Task: estimate the r2SCAN result for LaPt3Ga4 (P4/mmm).
Answer: EFG V_zz (La) 12.4 ×10²¹ V/m², asymmetry parameter of the electric field gradient at La 0.00, abs(C_Q) for La 61.8 MHz, highest ν_NQR(La) 13.2 MHz, EFG V_zz (Ga) -1.80 ×10²¹ V/m² and asymmetry parameter of the electric field gradient at Ga 0.45

Q: What does HSE06 give for orthorhombic Fe3 S8 Ta2 (Pbam, No. 55)?
A: The calculated E_g (direct) is 0.75 eV.

Task: estimate the r2SCAN+rVV10 result for the NbSe2/ML SnO contact.
Answer: unrelaxed work of adhesion 0.264 J m-2, out-of-plane spacing between the 2D layer and the electrode 3.44 Å, WF of the contact 5.79 eV and vacuum-level shift ΔE_vac upon sheet adsorption -0.602 eV

Q: What does r2SCAN give for monoclinic Ga2 Ta1 V2 (C2/m, No. 12)?
A: The 5d orbital population per Ta atom (occupied states) is 4.1, the DOS-weighted average of E − E_F over occupied Ta 5d states is -2.11 eV, the 3d orbital population per V atom (occupied states) is 3.9, the DOS-weighted average of E − E_F over occupied V 3d states is -1.40 eV, the 4s orbital population per Ga atom (occupied states) is 1.1 and the DOS-weighted average of E − E_F over occupied Ga 4s states is -6.91 eV.

Task: estimate the r2SCAN result for a neutral Si vacancy in Sm3Ir2Si2 (Cmcm) (Si-rich).
Answer: unrelaxed defect formation energy 3.31 eV and change in total magnetization ΔM (4f moments not counted) 0.0 Bohr magnetons

Q: What does r2SCAN give for monoclinic K5 O6 Te1 (C2/m, No. 12)?
A: The 2p orbital population per O atom (occupied states) is 5.1 and the DOS-weighted average of E − E_F over occupied O 2p states is -1.57 eV.

Task: estimate the r2SCAN result for tetragonal Ag2 Cd5 Mg1 Y8 (I4/mmm, No. 139).
Answer: ΔE_f -0.37 eV per atom

Task: estimate the r2SCAN result for enargite Cu3AsS4.
Answer: volume per atom 18.1 A^3/atom
When it is measured, the volume is 18.27 Å³/atom (diffraction).

Task: estimate the r2SCAN+rVV10 result for R-3c Al2O3(01-12) on P212121 ZnO2H2(001).
Answer: work of interfacial separation 2.09 J m-2, shortest interatomic distance across the interface 1.86 Å and interface dipole 0.55 eV

Task: estimate the r2SCAN result for tetragonal Co2 Pt3 Zn1 (P4/mmm, No. 123) (remark: metallic, and in good metals electrons carry most of the heat).
Answer: K/G 2.47, compressional wave velocity 4.64 km s⁻¹, transverse speed of sound 2.38 km s⁻¹, average speed of sound 2.67 km s⁻¹, θ_D 332 K and minimal lattice thermal conductivity (k_min) 0.92 W/m-K

Task: estimate the r2SCAN result for Ta3GaC2 (P63/mmc).
Answer: shear modulus 160 GPa, elastic modulus 394 GPa, negative ratio of transverse to axial strain 0.23, ρ 13.4 g/cm^3, bulk modulus 243 GPa and universal anisotropy index A^U 0.07

Q: What does r2SCAN give for triclinic La3 O9 Re2 (P-1, No. 2)?
A: The hole mass m_h at 10° off the b-axis is 4.9 m₀ and the hole effective mass at 12° from the a axis is 16 m₀.

Q: What does HSE06 give for monoclinic Mg1 Mn1 Ni4 O7 (C2/m, No. 12)?
A: The ΔE_f is -1.70 eV per atom.

Task: estimate the r2SCAN+rVV10 result for amorphous B70Si16Al14 oxide (remark: a learned potential made the glass; the cells have voids).
Answer: optical dielectric constant 2.19 and ε_s 3.91

Task: estimate the phonons alone in r2SCAN, at 300 K result for orthorhombic As1 Ge1 Pr2 (Cmcm, No. 63).
Answer: conduction-electron mean free path at 300 K calculated with r2SCAN plus any correction for spin-orbit interaction 6.2 nm and phonon-limited electrical resistivity at 300 K (r2SCAN, including any spin-orbit correction) 68.53 uOhm cm

Q: What does r2SCAN+U give for orthorhombic O5 U1 V1 (Pbcm, No. 57) (at 600 K)?
A: The median heat-carrier speed in the most thermally conductive direction is 3.7 km s⁻¹ and the median phonon lifetime (heat-carrying modes, κ_max direction) is 2.6 ps.

Task: estimate the HSE06 result for InGa2AlSb4 (I-42m).
Answer: calculated maximum gap around the Fermi energy 0.825 eV and calculated E_LUMO − E_HOMO 0.825 eV

Task: estimate the r2SCAN result for monoclinic Bi7 F11 O5 (C2, No. 5) (remark: signs depend on the cell's orientation).
Answer: SHG coefficient d22 -0.92 pm/V, SHG coefficient d23 0.74 pm/V, SHG coefficient d14 0.41 pm/V and SHG coefficient d16 0.19 pm/V

Task: estimate the r2SCAN result for cubic Mg1 N2 Ni6 Zn1 (Fm-3m, No. 225).
Answer: real permittivity ε′ at 633 nm -0.36 and imaginary dielectric function ε_2(633 nm) 11

Task: estimate the r2SCAN result for CuGaGeS4 (I-4).
Answer: S c-axis RMS displacement at 298 K 0.094 Å and rms displacement of S perpendicular to c at 298 K 0.093 Å

Task: estimate the r2SCAN+rVV10 result for the RuO2(110)/ML HfSe2 contact.
Answer: unrelaxed work of adhesion 0.341 J m-2, out-of-plane spacing between the 2D layer and the electrode 2.36 Å, WF of the contact 5.46 eV and vacuum-level shift ΔE_vac upon sheet adsorption 0.0371 eV

Q: What does HSE06 + spin-orbit coupling give for mobile holes (h⁺) in matlockite-type BaClF?
A: The thermopower at 900 K for a doping level of 1e+18 cm⁻³ is 844 uV/K, the thermopower at 900 K for a doping level of 1e+19 cm⁻³ is 646 uV/K, the thermopower at 900 K for a doping level of 1e+20 cm⁻³ is 448 uV/K and the thermopower at 900 K for a doping level of 1e+21 cm⁻³ is 256 uV/K.

Q: What does r2SCAN give for orthorhombic Np3 P4 Rh4 (Immm, No. 71)?
A: The bare plasma frequency ω_pl is 2.03 eV, the rms electron group velocity at E_F is 2.31 ×10⁵ m/s, the ρ_0λ product is 30.9 ×10⁻¹⁶ Ω m², the ω_p,min is 1.29 eV, the maximum plasma frequency is 2.67 eV and the product of resistivity and electron mean free path along the most favourable axis is 18.7 ×10⁻¹⁶ Ω m².

Task: estimate the DD-RSH-CAM with spin-orbit coupling result for monoclinic Ba2 P2 Se6 (P2_1/c, No. 14).
Answer: calculated VBM–CBM gap 3.70 eV

Q: What does r2SCAN give for rhombohedral ordered In0.5Al0.5F3 (R-3, No. 148) (at 600 K)?
A: The median mean free path of heat carriers is 13 nm, the median v_g (heat carriers) is 3.2 km s⁻¹ and the median heat-carrier lifetime is 3.9 ps.

Task: estimate the HSE06 result for Ga3AlN2As2 (P3m1).
Answer: density of electronic states g(E) within roughly 0.2 eV on either side of the Fermi level 0.060 states/eV per atom

Q: What does r2SCAN give for rhombohedral Na3 Np1 S8 Y3 (R-3m, No. 166)?
A: The average Bader volume per Na atom is 9.5 Å3, the average Bader volume per Y atom is 14.5 Å3, the average Bader volume per Np atom is 18.8 Å3 and the average Bader volume per S atom is 34.0 Å3.

Task: estimate the r2SCAN+D3(BJ) result for monoclinic ordered SiS0.5Te1.5 (Cm, No. 8).
Answer: hole effective mass m_h* harmonically averaged over directions 1.381 m₀

Q: What does r2SCAN+rVV10 give for monoclinic Bi2In4S9(001) on top of rhombohedral BiAlO3(11-20)?
A: The shortest interatomic distance across the interface is 2.14 Å.

Task: estimate the PET-OMAD-S (machine-learned potential) result for ZnSiN2 (R-3m).
Answer: ΔE_f 0.33 eV per atom

Q: What does r2SCAN+U give for cubic Cu3 Mg1 Ni4 O12 (Im-3, No. 204)?
A: The mean atoms-in-molecules (AIM) charge on Cu is 1.31 e, the mean atoms-in-molecules (AIM) charge on Mg is 1.80 e, the mean atoms-in-molecules (AIM) charge on Ni is 1.52 e and the mean atoms-in-molecules (AIM) charge on O is -0.98 e.

Task: estimate the PBE+D3 result for orthorhombic Ag2 O2 Pd1 (Immm, No. 71).
Answer: ΔE_f -0.18 eV per atom